Simulation summary

r2SCAN meta-GGA gives MnPt12Cu3 in P4/mmm a convex hull distance ΔE_hull of 4 meV per atom, a cohesive energy of the solid of 5.42 eV atom⁻¹, a DOS at the Fermi level of 0.78 per eV per atom, a bare Sommerfeld coefficient of 29.4 mJ/(mol K²), a volumetric mass density of 18.44 g/cm^3 and a formation enthalpy with spin-orbit coupling of -0.213 eV atom⁻¹.
PBEsol+DMFT predicts that the Sc-Ti-V-Co compound Sc4TiVCo6 in C2/m, monoclinic has a Sommerfeld parameter γ of 58.98 mJ/(mol K²).
r2SCAN meta-GGA gives CCdFKO3 in P-6c2, hexagonal a C_V,m at 50 K of 42.0 J/(mol K), a C_V,m at 100 K of 80.5 J/(mol K), a C_V,m at 200 K of 112.0 J/(mol K), a C_V,m at 298 K of 127.4 J/(mol K), a C_V,m at 600 K of 152.6 J/(mol K) and a C_V,m at 1000 K of 165.2 J/(mol K).
r2SCAN meta-GGA gives yttrium ruthenium iridium germanide (Y2RuIr3Ge4) in P-4m2, tetragonal a convex hull distance ΔE_hull of 35 meV per atom, a cohesive energy of the solid of 5.94 eV atom⁻¹, a DOS at the Fermi level of 0.44 per eV per atom, a bare Sommerfeld coefficient of 10.4 mJ/(mol K²), a volumetric mass density of 10.73 g/cm^3 and a formation enthalpy with spin-orbit coupling of -0.789 eV atom⁻¹.
r2SCAN meta-GGA gives HKO10P3Sm in P-1, triclinic a C_V,m at 50 K of 51 J/(mol K), a C_V,m at 100 K of 115 J/(mol K), a C_V,m at 200 K of 197 J/(mol K), a C_V,m at 298 K of 250 J/(mol K), a C_V,m at 600 K of 333 J/(mol K) and a C_V,m at 1000 K of 368 J/(mol K).
r2SCAN+rVV10 predicts that barium bismuth indium sulfide (Ba2BiInS5) in Cmc21, orthorhombic has a vibrational entropy at 50 K of 49.5 J/(mol K), a vibrational entropy at 100 K of 128.7 J/(mol K), a vibrational entropy at 200 K of 250.2 J/(mol K), a vibrational entropy at 298 K of 332.1 J/(mol K), a vibrational entropy at 600 K of 484.2 J/(mol K) and a vibrational entropy at 1000 K of 597.6 J/(mol K).
r2SCAN, quasi-harmonic to first order, at constant pressure, with the electrons' part, if any gives In2PSb in I-42d, tetragonal a C_P (r²SCAN, T = 300 K) of 94.0 J/(mol K).
r2SCAN meta-GGA predicts that CaPd5Au2 in I4/mmm has a convex hull distance ΔE_hull of 0.0 meV per atom, a cohesive energy of the solid of 4.04 eV atom⁻¹, a DOS at the Fermi level of 0.53 per eV per atom, a bare Sommerfeld coefficient of 10.00 mJ/(mol K²), a volumetric mass density of 12.19 g/cm^3 and a formation enthalpy with spin-orbit coupling of -0.367 eV atom⁻¹.
r2SCAN meta-GGA predicts that the V-W-Mo compound VW3Mo4 in Pmmm, orthorhombic has a convex hull distance ΔE_hull of 6 meV per atom, a cohesive energy of the solid of 6.45 eV atom⁻¹, a DOS at the Fermi level of 0.47 per eV per atom, a bare Sommerfeld coefficient of 8.80 mJ/(mol K²), a volumetric mass density of 13.25 g/cm^3 and a formation enthalpy with spin-orbit coupling of -0.052 eV atom⁻¹.
r2SCAN meta-GGA predicts that IrPTe in P213, cubic has a C_V,m at 50 K of 13.8 J/(mol K), a C_V,m at 100 K of 37.2 J/(mol K), a C_V,m at 200 K of 59.4 J/(mol K), a C_V,m at 298 K of 66.9 J/(mol K), a C_V,m at 600 K of 72.6 J/(mol K) and a C_V,m at 1000 K of 74.1 J/(mol K).
Measurements on FeZn13 (C2/m) find a density of 7.18 g/cm³ (monoclinic). r2SCAN meta-GGA gives the Fe-Zn compound FeZn13 in C2/m, monoclinic a convex hull distance ΔE_hull of 0.0 meV per atom, a cohesive energy of the solid of 1.71 eV atom⁻¹, a DOS at the Fermi level of 0.23 per eV per atom, a bare Sommerfeld coefficient of 7.6 mJ/(mol K²) and a volumetric mass density of 7.62 g/cm^3.
PET-MAD, harmonic, on a structure that the potential relaxed and DFT didn't gives the Ba-Pt-In compound BaPt5In2 in Pnnm, orthorhombic a first phononic band gap edge ratio from a machine-learned interatomic potential (upper/lower, 1 when there is no gap) of 1, an E_ZP (ML potential) of 18.9 meV per atom and a vibrational contribution to the entropy at T = 298 K (ML potential) of 363.2 J/(mol K).
r2SCAN+rVV10 predicts that amorphous Si79Mg13Al8 oxide (remark: a learned potential made the glass) has a vibrational entropy at 300 K of 1.71 k_B per atom and a zero-point vibrational energy of 101 meV per atom.
Experiment gives Co (P63/mmc) a Sommerfeld coefficient of 4.5 mJ/(mol K²). PBEsol+DMFT gives hcp cobalt metal (Co) a Sommerfeld parameter γ of 12.64 mJ/(mol K²).
r2SCAN meta-GGA gives the Mg-V-Ru compound MgVRu2 in P4/mmm, tetragonal a convex hull distance ΔE_hull of 27 meV per atom, a cohesive energy of the solid of 5.02 eV atom⁻¹, a DOS at the Fermi level of 0.62 per eV per atom, a bare Sommerfeld coefficient of 5.84 mJ/(mol K²) and a volumetric mass density of 8.18 g/cm^3.
r2SCAN meta-GGA predicts that the Ba-In-Sn compound Ba2In6Sn3 in P-62m, hexagonal has a convex hull distance ΔE_hull of 114 meV per atom, a cohesive energy of the solid of 2.90 eV atom⁻¹, a DOS at the Fermi level of 0.47 per eV per atom, a bare Sommerfeld coefficient of 12.1 mJ/(mol K²), a volumetric mass density of 6.30 g/cm^3 and a formation enthalpy with spin-orbit coupling of -0.333 eV atom⁻¹.
r2SCAN meta-GGA gives lanthanum vanadium nitride (La2V2N5) in C2/m, monoclinic a convex hull distance ΔE_hull of 70 meV per atom, a cohesive energy of the solid of 5.95 eV atom⁻¹, a DOS at the Fermi level of 0.31 per eV per atom, a bare Sommerfeld coefficient of 6.57 mJ/(mol K²) and a volumetric mass density of 6.16 g/cm^3.
r2SCAN meta-GGA predicts that beryllium tin nitride (BeSnN2) in Pna21, orthorhombic has a C_V,m at 50 K of 7.2 J/(mol K), a C_V,m at 100 K of 19.2 J/(mol K), a C_V,m at 200 K of 44.4 J/(mol K), a C_V,m at 298 K of 64.4 J/(mol K), a C_V,m at 600 K of 88.4 J/(mol K) and a C_V,m at 1000 K of 95.2 J/(mol K).
r2SCAN meta-GGA predicts that barium strontium calcium oxide (Ba2SrCaO4) in P2/m, monoclinic has a vibrational entropy at 50 K of 24.0 J/(mol K), a vibrational entropy at 100 K of 79.2 J/(mol K), a vibrational entropy at 200 K of 176.8 J/(mol K), a vibrational entropy at 298 K of 246.4 J/(mol K), a vibrational entropy at 600 K of 379.2 J/(mol K) and a vibrational entropy at 1000 K of 480.0 J/(mol K).
r2SCAN meta-GGA gives lanthanum zinc silicide (La2Zn6Si3) in P-62m, hexagonal a convex hull distance ΔE_hull of 0.0 meV per atom, a cohesive energy of the solid of 3.27 eV atom⁻¹, a DOS at the Fermi level of 0.10 per eV per atom, a bare Sommerfeld coefficient of 2.5 mJ/(mol K²) and a volumetric mass density of 6.14 g/cm^3.
r2SCAN meta-GGA gives the Hf-Ru-Pd compound Hf3Ru2Pd in P4/mmm, tetragonal a convex hull distance ΔE_hull of 46 meV per atom, a cohesive energy of the solid of 6.72 eV atom⁻¹, a DOS at the Fermi level of 0.61 per eV per atom, a bare Sommerfeld coefficient of 8.64 mJ/(mol K²), a volumetric mass density of 13.5 g/cm^3 and a formation enthalpy with spin-orbit coupling of -0.765 eV atom⁻¹.
As measured, CaNi2As2 (I4/mmm) has a Sommerfeld coefficient of 9.3 mJ/(mol K²) (from 2 to 10 K, from the heat capacity, on a single crystal). PBEsol+DMFT gives calcium nickel arsenide (CaNi2As2) in I4/mmm, tetragonal (on the lattice of CaRu2As2) a Sommerfeld parameter γ of 7.520 mJ/(mol K²).
r2SCAN meta-GGA predicts that RhIr6Pt in P4/mmm has a convex hull distance ΔE_hull of 54 meV per atom, a cohesive energy of the solid of 6.69 eV atom⁻¹, a DOS at the Fermi level of 1.09 per eV per atom, a bare Sommerfeld coefficient of 20.56 mJ/(mol K²), a volumetric mass density of 21.11 g/cm^3 and a formation enthalpy with spin-orbit coupling of 0.036 eV atom⁻¹.
r2SCAN meta-GGA gives γ-BiBO (BiB3O6) a vibrational entropy at 50 K of 10 J/(mol K), a vibrational entropy at 100 K of 31 J/(mol K), a vibrational entropy at 200 K of 77 J/(mol K), a vibrational entropy at 298 K of 122 J/(mol K), a vibrational entropy at 600 K of 242 J/(mol K) and a vibrational entropy at 1000 K of 353 J/(mol K).